Computed values

r2SCAN run on perovskite LaPdO3 finished: volume = 13 Å³ per atom [experiment: volume 12.86 Å³/atom (diffraction)]
r2SCAN run on CaZnSn (No. 12) finished: volume = 24 Å³ per atom [experiment: CaZnSn (P63mc): volume 23.86 Å³/atom (diffraction)]